First-principles data

Calculations on CaMgGa3 (Cmcm) with DFT-r2SCAN yield a D(EF) of 0.38 per eV per atom.
With r2SCAN+rVV10, we obtain for In₃RbS₅ (No. 10) a net magnetic moment μ of 0.00 Bohr magnetons per atom.
With DFT-HSE06, we obtain for Cl₆NbRb₂ (No. 139) a largest sphere-integrated Nb moment magnitude of 0.63 μ_B.
Calculations on CaRh₃SiZn (No. 187) with DFT-r2SCAN yield a mean atomic volume of 16.6 Å3/atom.
Calculations on diamond(110) with a FeB₄ overlayer with r2SCAN with HSE06 band edges (remark: this method failed its lab check) yield an n-type Schottky barrier height of 4.53 eV and a p-type Schottky barrier height of 0.77 eV.
With r2SCAN+rVV10, we obtain for ZrTiS6 (Pm) a distance to the convex hull of 17 meV atom⁻¹, a cohesive energy of the solid of 4.95 eV per atom and a mass density of 3.48 g/cm3.
Calculations on AlCuNiPt (No. 216) with DFT-r2SCAN yield an optical dielectric constant (real part, 633 nm) of -3.6 and an imaginary part of the dielectric function at 633 nm of 14.
With rev-vdW-DF2, we obtain for Ge₆Se₅Te (No. 8) a ΔEf of -0.29 eV per atom.
Calculations on F-43m ZnTe(100) on Fm-3m MnO(100) with r2SCAN+rVV10 yield a work of separation W_sep of 0.789 J/m2, a minimum distance across the interface d_min of 2.01 Å and an interfacial dipole energy of 1.09 eV.
With HSE06 + spin-orbit coupling, we obtain for HfSnS3 (Pnma) a thermoelectric power of the undoped crystal at 900 K of -181 μV K⁻¹.
With r2SCAN+D3(BJ), we obtain for V2SnPt2S10 (Cm) a ΔEf of -0.74 eV per atom.
With HSE06 with spin-orbit coupling, we obtain for Cd2Zn2TeSe3 (C2) a theoretical energy gap of 1.61 eV.
With DFT-r2SCAN, we obtain for Co₂Fe₅ (No. 12) a minimum iron–cobalt bond distance d_min of 2.44 Å.
With DFT-r2SCAN, we obtain for Sc₃Zn (No. 71) a volume-normalized absorption cross section of a small nanosphere in water (400–700 nm) of 20 μm²/μm³ and a volume-normalized absorption cross section of a small nanosphere in water (700–1350 nm) of 7.0 μm²/μm³.
Calculations on F on S's site in Na6MgS4 (P63mc) (site 6c at 0.19 0.81 0.6, in the growth that favours it most) with r2SCAN with HSE06 band edges yield a defect formation energy at mid-gap of 0.07 eV.
With DFT-r2SCAN, we obtain for C₂K₂Pd (No. 164) (absolute temperature 300 K) a median group velocity of heat-carrying phonons along the direction of highest thermal conductivity of 6.2 km/s.
Calculations on MgTaN2 (P4/mmm) with DFT-r2SCAN yield an elastic constant C11 of 487 GPa, an elastic constant C12 of 181 GPa, an elastic constant C13 of 127 GPa, an elastic constant C33 of 659 GPa, an elastic constant C44 of 206 GPa and an elastic constant C66 of 205 GPa.
With DFT-r2SCAN, we obtain for B₆Ba₇O₁₈Pt (No. 148) (absolute temperature 600 K) a median free path ℓ of the phonons that carry heat of 11 nm, a median group velocity of heat-carrying phonons of 2.1 km/s and a median heat-carrier lifetime of 4.4 ps.
With DFT-r2SCAN, we obtain for BiO₆Re₂ (No. 15) an unscreened Drude plasma energy of 2.42 eV, a minimum principal-axis bare plasma energy ħω_p,min of 0.75 eV, a lowest plasmon frequency of 11.46 eV, a solar absorptance of an opaque sample of 64 %, a daylight transmission at 10 nm thickness of 67 % and a bandwidth of hyperbolic dispersion of 0.25 eV.
With r2SCAN + spin-orbit coupling, we obtain for holes in Ca5Ga2As6 (Pbam) (remark: The undoped crystal's own electrons and holes change the coefficient by 10 μV/K or more up to 10¹⁹ per cm³ at 600 K and up to 10²⁰ at 900 K, and the second set's often at heavier doping and lower temperature too. Those values, of which some even have their sign reversed, hang on the gap, and on giving electrons and holes the same relaxation time. r2SCAN usually makes a gap too narrow. HSE06 gives these bands a gap of 0.69 eV) a peak relaxation-time-normalized power factor at 300 K of 13 ×10¹⁰ W/(m K² s), a peak relaxation-time-normalized power factor at 600 K of 22 ×10¹⁰ W/(m K² s) and a peak relaxation-time-normalized power factor at 900 K of 27 ×10¹⁰ W/(m K² s).
Calculations on hcp zinc metal (No. 194) with revPBE yield a polycrystalline shear modulus G of 32.9 GPa, a Young's modulus of a randomly oriented polycrystal of 83.5 GPa, a Poisson coefficient ν in the isotropic approximation of 0.268, a C11 of 144 GPa and a C12 of 41.9 GPa. Experiment gives it a shear modulus of 41 GPa (single crystal, Hill average of measured single-crystal constants), a Young's modulus of 100 GPa (hexagonal, 293 K), a Poisson's ratio of 0.24 (polycrystalline average), a C11 of 161 GPa (hcp, single crystal, 298 K) and a C12 of 34 GPa (hexagonal, single crystal, 298 K, adiabatic).
Calculations on As₂NbNiSr (No. 119) with DFT-r2SCAN yield an ωp of 2.37 eV, an RMS Fermi velocity of 2.54 ×10⁵ m/s, a resistivity–mean free path product (ρλ) of 23.6 ×10⁻¹⁶ Ω m², a ħω_p,min of 1.82 eV, a plasma frequency along the direction where it is highest of 2.60 eV and a resistivity scaling figure of merit ρλ for the best axis of 20.5 ×10⁻¹⁶ Ω m².
With DFT-PBEsol, we obtain for Al₂PtRu (No. 42) a theoretical energy gap of 0.00 eV.
Calculations on Liᵢ in wurtzite gallium(III) nitride with DFT-HSE06 yield a (+/0) charge transition level below the CBM of 0.03 eV.